When Ca$_{3}$TiO$_{5}$ (P4/nmm) is calculated with DFT (r2SCAN), the total magnetic moment per atom is 0.00 μ_B/atom.

When Cmcm LaRh(010) on Pmn21 AgCu2PS4(010) is calculated with r2SCAN+rVV10, the minimum distance across the interface d$_{min}$ is 2.38 Å and the interfacial dipole is -1.98 eV.

We ran a hybrid's calculation of manganese's light (HSE06 ΔSCF on r2SCAN+U's structure, scaled to measurement) on Mg$_{2}$Al$_{2}$Se$_{4}$S (P$\bar{3}$m1) and found that its Mn²⁺ photoluminescence (PL) energy is 1.734 eV.

We ran DFT (r2SCAN) on Sr2Pt4AlSi3 (P-4m2) and found that its number of 5d electrons per platinum atom in filled states is 9.1, its DOS-weighted average of E − E$_{F}$ over occupied Pt 5d states is -4.03 eV, its number of 3p electrons per aluminum atom in filled states is 2.2, its DOS-weighted average of E − E$_{F}$ over occupied Al 3p states is -3.62 eV, its number of 3p electrons per silicon atom in filled states is 3.0 and its DOS-weighted average of E − E$_{F}$ over occupied Si 3p states is -3.79 eV.

When a-Ta$_{2}$O$_{5}$-PbO-Nb$_{2}$O$_{5}$ (42.6 mol% Ta$_{2}$O$_{5}$ and 4.4 mol% Nb$_{2}$O$_{5}$, balance PbO) is calculated with r2SCAN+rVV10 (remark: a learned potential made the glass), the harmonic heat capacity at 500 K is 0.306 kJ/(kg K) and the harmonic heat capacity at 600 K is 0.315 kJ/(kg K).

We ran PET-OMAD-S (machine-learned potential) on SrTiIrGa (F-43m) and found that its arithmetic mean of the Voigt and Reuss shear moduli is 15.40 GPa, its isotropic Young's modulus in the Voigt–Reuss–Hill (VRH) scheme is 44.17 GPa, its c$_{11}$ is 144.8 GPa, its c$_{12}$ is 95.48 GPa, its c$_{44}$ is 11.12 GPa and its Hill-averaged Poisson ratio is 0.434.

We ran DFT (r2SCAN) on a (11$\bar{2}$)-oriented KGaCr$_{2}$O$_{8}$ surface (C2/m) (terminated by O over O and 2 O, from the bulk band edges) and found that its surface ionisation energy is 8.19 eV.

We ran r2SCAN and r2SCAN+rVV10 on SrSn$_{3}$S$_{4}$ (Pm) (remark: signs depend on the cell's orientation) and found that its electro-optic coefficient r$_{42}$ is -2.21 pm/V, its electro-optic coefficient r$_{21}$ is -1.52 pm/V, its electro-optic coefficient r$_{51}$ is 1.14 pm/V and its electro-optic coefficient r$_{13}$ is -0.11 pm/V.